| formula | symmetry | case | theory | remark | cell volume per atom [A^3/atom] | experiment |
|---|---|---|---|---|---|---|
| CV2 | P-3m1, no. 164 | +2% equibiaxial strain in (11-20) | r2SCAN | - | 11.1 | unstrained CV2 (Pbcn): volume 10.99 Å³/atom (diffraction) |
| ZrTi2O | Cmmm, no. 65 | - | r2SCAN | - | 14.8 | - |
| MoCu5 | Cmmm, no. 65 | - | EAM (force field) | doubtful: it relaxed to a cell whose proportions differ from the given one's by over 8% | 13.4 | - |
| KTlGe2O6 | C2/c, no. 15 | - | r2SCAN | - | 14.0 | - |
| BaAgInSn2 | I4mm, no. 107 | - | r2SCAN | - | 28.7 | - |
| ruthenium disulphide | P42/mnm, no. 136 | - | LDA | - | 16.6 | RuS2 (Pa-3): volume 14.72 Å³/atom (diffraction) |
| lepidocrocite (iron(III) oxide-hydroxide) | Cmcm, no. 63 | - | r2SCAN+U+rVV10 | - | 8.7 | volume 9.26 Å³/atom (diffraction) |
| Sb2STe2 | P2/m | +2% uniaxial strain along [010] | HSE06+D3 | - | 30.1 | - |
| rocksalt potassium iodide | - | - | SCAN | - | 43.8 | volume 43.78 Å³/atom (diffraction) |
| MgAg2SnSSe3 | Cm, no. 8 | - | MACE-MPA-0 (machine-learned potential) | - | 27.4 | - |
| YLuO3 | Pnma, no. 62 | +1.5% equibiaxial strain in (100) | MACE-MPA-0 (machine-learned potential) | - | 13.9 | - |
| CuPt-ordered Ga2PAs | R3m, no. 160 | - | GFN1-xTB (tight binding) | - | 23.2 | - |